Compound  Space group  System  Theory  Result  observed
defect chalcopyrite ZnGa2S4  I-4  -  r2SCAN meta-GGA  constant-volume specific heat (Cv, 298 K) 0.466 J/(g K)  -
TiMoIr3Co3  P-4m2  -  DFT (PBEsol)  computed energy gap 0.00 eV  -
BaMo2(P2O7)2  C2/c  -  r2SCAN+U  average volume per atom 13.3 Å^3/atom  volume = 13.07 Å³/atom (diffraction)
C18H24N2O10S2  P-1  -  r2SCAN+rVV10  electron effective mass along the a axis 1.6 m_e; electron effective mass at 9° from the b axis 21 m_e  -
Ba12RhPd6  R-3  -  r2SCAN meta-GGA  average volume per atom 40.0 Å^3/atom  -
La2Pd3Ga5  Ibam  -  r2SCAN meta-GGA  imaginary part of the dielectric constant due to interband transitions at 0.5 eV 86; imaginary part of the dielectric constant due to interband transitions at 0.75 eV 66; imaginary part of the dielectric constant due to interband transitions at 1 eV 40; imaginary part of the dielectric constant due to interband transitions at 1.25 eV 29; imaginary part of the dielectric constant due to interband transitions at 1.5 eV 20; imaginary part of the dielectric constant due to interband transitions at 2 eV 14  -
GaP0.25As0.75/Al0.875In0.125P, coherently strained to (110)-oriented GaAs  -  -  HSE06+SOC  CBO (Al0.875In0.125P − GaP0.25As0.75) -0.157 eV; VBO (GaP0.25As0.75 − Al0.875In0.125P) 0.778 eV; computed band gap Eg of GaP0.25As0.75 1.468 eV; computed band gap Eg of Al0.875In0.125P 2.090 eV  -
CaAl2Si2  P-3m1  -  r2SCAN meta-GGA  net spin moment 0.00 μB per atom  -
Th5Ge4As  I4/m  -  r2SCAN meta-GGA  Drude plasma frequency 2.77 eV; Fermi-surface rms average of vF 5.09 ×10⁵ m/s; figure of merit ρ0λ 32.9 ×10⁻¹⁶ Ω m²; ħω_p,min 2.73 eV; maximum plasma frequency 2.85 eV; ρλ along the most favorable axis 30.5 ×10⁻¹⁶ Ω m²  -
ordered InAs0.75P0.25  Pmm2  neutral As-site vacancy (V(As)), site 1c at 0.5 0 0.25, As-rich  r2SCAN+rVV10  defect formation energy (no ionic relaxation) 2.85 eV  -
ordered GaSe0.5S0.5  R3m  isolated sheet, 2 layers  SevenNet-l3i5+D3(BJ) (machine-learned potential)  energy of cleavage 0.31 J/m^2  -
Ca(AsF6)2  I-42d  -  r2SCAN meta-GGA  E above hull 0.0 meV/atom; cohesive energy 3.94 eV atom⁻¹; mass per unit volume 2.94 g/cm^3  -
La2InO  P4/nmm  -  r2SCAN meta-GGA  average volume per atom 27.1 Å^3/atom  -
FeP2 (010) (Pnnm)/TaON (100) (P21/c)  -  -  r2SCAN+rVV10 with HSE06 band edges  VBO (FeP2 − TaON) 0.931 eV; CBO (FeP2 − TaON) -0.532 eV  -
LaGeTeO6  P312  -  r2SCAN meta-GGA  E above hull 137 meV/atom; cohesive energy 5.03 eV atom⁻¹; mass per unit volume 5.85 g/cm^3; formation energy with SOC -2.011 eV atom⁻¹  -
Sr2P6O17  P21  -  r2SCAN meta-GGA  frequency of the strongest IR mode 931 cm⁻¹; highest infrared intensity among the vibrational modes 1436 km/mol; total IR intensity 17534 km/mol; highest polar longitudinal optical phonon frequency 1385 cm⁻¹  -